Simulation summary

- orthorhombic NdGaO₃ (Pnma): DFT-r2SCAN bulk modulus 187 GPa; vs expt.: bulk modulus 190 GPa (77 K, ultrasonic elastic constants)
- Mg2GeSiSb4 (I-4): DFT-PBEsol bulk modulus 45 GPa
- SrAg12 (I4/mmm): DFT-r2SCAN bulk modulus 83 GPa
- tetragonal TiPd₃Pt₄ (I4/mmm): DFT-r2SCAN bulk modulus 227 GPa
- monoclinic Hf₂Zr₄B₃C (C2): DFT-PBEsol (remark: doubtful: it relaxed to a cell whose proportions differ from the given one's by over 8%) bulk modulus 145 GPa
- monoclinic TaV₅C₄ (C2/m): DFT-r2SCAN bulk modulus 244 GPa
- tetragonal La₂IrAgC (P4/mmm): DFT-r2SCAN bulk modulus 102 GPa
- monoclinic Ti₂WC₃ (C2/m): DFT-r2SCAN bulk modulus 306 GPa
- MgCo3B2 (P6/mmm): DFT-r2SCAN bulk modulus 217 GPa
- cubic CaMg₃ (Fm3̄m): DFT-r2SCAN bulk modulus 32 GPa
- orthorhombic HfTi₂N₂ (Immm): DFT-r2SCAN bulk modulus 213 GPa
- rock-salt CaTe (Fm-3m): DFT-r2SCAN bulk modulus 40 GPa; vs expt.: bulk modulus 41.8 GPa (rocksalt)
- tetragonal MnPt₅Cu₂ (I4/mmm): DFT-r2SCAN bulk modulus 219 GPa
- NaInTe2 (P-3m1): DFT-PBEsol bulk modulus 32 GPa
- cubic SmCu₄Ag (F4̄3m): DFT-r2SCAN bulk modulus 116 GPa
- Tc5Si3 (I4/mcm): DFT-r2SCAN bulk modulus 282 GPa